DFT results

* double perovskite BiKCs2F6: HSE06, of the electrons alone, at long wavelengths birefringence 0.000, refractive index 1.482
* wurtzite cadmium monosulfide [P63mc]: r2SCAN+D3(BJ)-ATM static permittivity 8.8 [measured: static permittivity 9.4]
* LaFe4P12 [Im-3]: DFT-r2SCAN bulk modulus 164 GPa [measured: bulk modulus 150 GPa (powder, high-pressure synchrotron XRD)]
* CuAu I, biaxial ε∥ = +1%, (001) plane: PET-OMat-S (machine-learned potential) lowest optical phonon at the zone centre (negative if imaginary) 151.5 cm⁻¹
* half-Heusler ScNiSb [F-43m]: DFT-PBEsol bulk modulus 115 GPa
* Ba4SO3 [Pm-3m]: DFT-PBEsol elastic Debye temperature 285.6 K
* double perovskite TaCrCa2O6: r2SCAN+U largest altermagnetic splitting 0.05 eV, mean altermagnetic splitting 0.012 eV, lead of the best altermagnetic order over the best other 0.7 meV per magnetic atom
* CaTl4Br6 [C2/m]: r2SCAN+rVV10 volume 36.6 Å³ per atom
* GeBiSbTe4, sheet, two layers, turned 180°, Te over Ge: DFT (LDA) computed band gap 0.00 eV
* ordered In0.5Al0.5P [P3m1]: DFT-PBEsol (remark: without LO-TO splitting) top optical phonon 410 cm⁻¹
* B3 beryllium selenide, -2.25% biaxial (001) strain at constant perpendicular cell length: AM05 mean electron mass 0.34 electron masses
* Cs2Se2 [Immm]: DFT-PBEsol change of the mean refractive index with pressure 54.29 10⁻³ per GPa, largest stress-optic coefficient 71.84 per TPa, largest acousto-optic figure of merit for longitudinal sound 120.23 10⁻¹⁵ s³/kg, largest Brillouin figure n⁷p²/ρv 1046.1 10⁻⁹ m² s/kg
* rock salt calcium monoselenide: DFT (LDA) computed smallest direct gap 2.708 eV [measured: smallest direct gap 4.9 eV]
* MnAgO3 [R-3]: r2SCAN+U energy of formation -1.14 eV per atom
* MoS2, sheet, two layers, turned 180°, S over Mo: DFT (LDA) computed smallest direct gap 1.788 eV
* BiMnK [P4/nmm], double counting: following, kelvin: 600: PBEsol+DMFT at 600 K magnetic ions' share of the states at the poorer edge of the gap by DMFT, taken as 0 if there is no gap or a wide band sets it 0.0 %